Computed values

crystal, symmetry, case, theory, result, experimental value
Ba1 Ge4 O9, P321, "F-on-O substitution (F_{O}), site 6g at 0.11 0.79 0.69", HSE, transition level above valence band (+1/-1) 4.00 eV; transition level below conduction band (+1/-1) 1.20 eV, -
Cu1 In1 Pd2, P4/mmm, -, r²SCAN, unscreened plasma energy of free electrons 5.11 eV; least unscreened plasma energy over polarisations 4.46 eV; plasmonic quality −ε1/ε2 at 633 nm 0.47; sunlight absorbed by an opaque piece 33 %; daylight through a 10 nm film 28 %; width of hyperbolic range 0.00 eV, -
FrClF3, I4/mmm, -, r²SCAN, "electrons per atom (filled shells, Cl 3p) 4.0; band centre from the valence band top (filled shells, Cl 3p) -3.10 eV; electrons per atom (filled shells, F 2p) 5.4; band centre from the valence band top (filled shells, F 2p) -3.21 eV", -
O47 W17, P2/m, -, MACE-MPA-0 (machine-learned potential), volume 14.4 Å³/atom, volume = 13.41 Å³/atom (diffraction)
K1 O6 Pt3, Cmmm, -, r²SCAN, magnetic moment 0.06 μB/atom, -
Cs1 O6 Sb1 W1, Ima2, -, r2SCAN+SOC, valence spin splitting 0.00 meV; conduction spin splitting 36 meV; conduction spin splitting coefficient α 0.29 eV Å, -
"interface of Al0.5625Ga0.4375N with Al0.75Ga0.25N, coherently strained to (0001)-oriented AlN", -, -, HSE06+SOC, electron barrier from the first layer into the second 0.275 eV; theoretical first layer's gap 4.539 eV; theoretical second layer's gap 5.042 eV, -
Fe9 Sc1 Zr2, R-3m, -, r²SCAN, bulk modulus 143 GPa, -